Calculated properties

r²SCAN gives La3Pt4Zn7 in C2/m an unscreened plasma energy of the conduction electrons of 3.52 eV, a smallest principal Drude plasma energy ħω_p of 2.73 eV, an energy of the lowest-lying plasmon of 12.92 eV, a localised surface plasmon Q factor (−ε_1/ε_2) for 633 nm light of 0.47, a fraction of incident sunlight absorbed by an opaque specimen of 36 % and a T_vis of a 10 nm film of 29 %.
r²SCAN+rVV10 shifted to the HSE06 gap gives Rb2La2TiS6 in C2/m a refractive index at 589 nm normal to the ab plane of 2.31, a refractive index along the a axis at 589 nm of 2.62 and a refractive index at 589 nm for light polarized along b of 2.65.
HSE06 predicts that wolframite-type MnMoO4 has a computed direct gap E_g^dir of 2.66 eV.
r²SCAN gives Rb2MnSc2S6 in C2/m a m*_h,b of 0.47 m₀, a m_h* along a of 0.64 m₀ and a hole effective mass perpendicular to the ab plane of 32 m₀.
r²SCAN+U+rVV10 gives CoC8O4F4·4H2O in P-1 a hole mass 13° off [11−1] of 12 m₀ and a hole mass 21° off [1−11] of 36 m₀.
r²SCAN gives Zr5Si3 in I4/mcm an atomic volume of 19 A^3/atom. Experiment gives Zr5Si3 (P63/mcm) a volume of 18.71 Å³/atom (diffraction).
r²SCAN predicts that Y2CBi in R-3m has an unscreened plasma energy of the conduction electrons of 4.15 eV, a smallest principal Drude plasma energy ħω_p of 1.21 eV, an energy of the lowest-lying plasmon of 15.44 eV, a fraction of incident sunlight absorbed by an opaque specimen of 47 % and a bandwidth of hyperbolic dispersion of 0.20 eV.
r²SCAN+U gives SrFeSi4O10 in P4/ncc an electron DOS effective mass of 0.34 m₀, a CB effective density of states at 300 K of 4.9e+18 cm⁻³, a spacing of the two lowest conduction bands in the spin channel of the CBM of 0.34 eV, a separation between the spin-up and spin-down conduction band minima of 0.27 eV, a DOS effective mass m*_DOS (holes) of 15 m₀ and an effective density of states at the valence band edge at 300 K of 1.5e+21 cm⁻³.
HSE06 predicts that a (110)-oriented film of Sr2MgAu (thickness t ≈ 8 Å (ordered-cell indices), Pt substitution at the outermost Au sites) has a vacuum work function of 2.5 eV.
r²SCAN predicts that the (010) surface of Sc3Au2Ga4 in C2/m (Sc3Au2Ga4 termination above Sc3Au2Ga4) has a mean of the two principal surface stresses (tension positive) of 1.8 N/m.
r²SCAN shifted to the HSE06 gap predicts that CsH2PO3 in P21/c has an absorption threshold for vertical transitions at α = 1 μm⁻¹ of 7.94 eV, a computed absorption onset relative to the band gap of 0.03 eV, an absorption threshold for vertical transitions at α = 10 μm⁻¹ of 8.19 eV, a direct optical absorption coefficient α at λ = 589 nm of 0.00 per μm and an ideal PCE at 0.5 μm absorber thickness (direct transitions only) of 0.0 %.
r²SCAN+rVV10 gives K3PuCl6 in R-3 a distance between the nearest plutonium and chlorine atoms of 2.72 Å and a distance between the nearest potassium and chlorine atoms of 3.07 Å.
r²SCAN+U predicts that Ce6NbO12 in R-3 has a formation energy per atom of -3.7 eV/atom.
r²SCAN+U gives MgTi2O4 in Imma a formation energy per atom of -3.1 eV/atom.
r²SCAN predicts that Zr4SiC2S in P-6m2 has a formation energy per atom of -1.2 eV/atom.
r²SCAN+rVV10 predicts that Ba4SbPO in I4mm has an atomic volume of 34 A^3/atom.
HSE06 gives Al3B2Sb5 in I-4m2 ((001) biaxial strain, ε = -3%) a computed electronic band gap of 0.8 eV.
GAM gives Sc2SbTe in R-3m (remark: without LO-TO splitting) a highest Γ-point phonon frequency of 186 1/cm.
r²SCAN gives Na2RhP2 in P4/mbm a real part of the dielectric function at 633 nm of 9.1 and an optical dielectric constant (imaginary part, 633 nm) of 3.9.
r²SCAN+rVV10 predicts that MnPS3 in P-31m has a maximum phonon wavenumber of 604 1/cm, an ω_LO,max at Γ of 598 1/cm, a mean phonon frequency of 259 1/cm, a Debye temp. (from avg. phonon frequency) of 497 K, a largest phonon band gap of 113 1/cm and a phonon zero-point energy E_ZP of 48.2 meV atom⁻¹.
r²SCAN+rVV10 predicts that Pr3MnBi5 in P63/mcm has a density of states at the Fermi level of 0.37 per eV per atom.
HSE06 gives MnAl2I4Br4 in C2/m a largest sphere-integrated Mn moment magnitude of 4.59 μ_B.
r²SCAN+U predicts that MnAl2AsO8 in Cmmm has a logarithmic volume derivative of the magnetic moment of 0.78 and a K of 225 GPa.
GW (G0W0 from PBEsol) predicts that fluorite-type PtAl2 in Fm-3m (-3.6% strain applied along the [001] axis) has a N(E) within ~0.2 eV of E_F of 0.390 states/eV per atom and a mean Fermi velocity ⟨v_F⟩ of 9.883 10⁵ m/s.
r²SCAN predicts that BaGe6 in Cmcm has a Tc with μ* = 0.10 of 3.7 K and a Tc with μ* = 0.16 of 1.8 K.
LDA gives ScSb in P63/mmc (started as wurtzite) a N(E) within ~0.2 eV of E_F of 0.130 states/eV per atom, an arithmetic mean of the Voigt and Reuss shear moduli of 11.13 GPa, a VRH-averaged elastic modulus E of 31.38 GPa, a ΔE relative to the B1 phase of 281.1 meV atom⁻¹ and a VRH Poisson's ratio of 0.409.
r²SCAN predicts that Sc5PtAg4 in P4/mmm has a formation energy per atom of -0.5 eV/atom.
r²SCAN gives the (0001) surface of Zr5AgSb3 in P63/mcm (Zr3Sb3 termination above Zr2Ag) a vacuum work function of 3.7 eV.
r²SCAN predicts that LaNi5Al7 in Imm2 has a lightness (L*) of 76, an a* of 2, a yellowness (b*) of -2 and a CIELAB chroma of 3.
r²SCAN+rVV10 and r²SCAN gives YAlSe3 in Ama2 a Fröhlich α (electrons) of 1.43, an E_b (electron polaron) of 47 meV, a polaron effective mass m*_p (electron) of 0.87 m₀, a Fröhlich α (holes) of 1.54 and an E_bind of the hole polaron of 51 meV.
r²SCAN+rVV10 gives the (110) surface of Ag2SnTe3 in Cmc21 (AgSnTe2 termination above Ag2Te2) a vertical relaxation of surface silver (negative towards the centre of the slab) of -0.81 Å and a vertical relaxation of surface tin (negative towards the centre of the slab) of -0.71 Å.
HSE06 predicts that PbBi2NiO6 in R3 has a computed direct gap E_g^dir of 3.08 eV and a computed electronic band gap E_g with SOC included of 2.99 eV.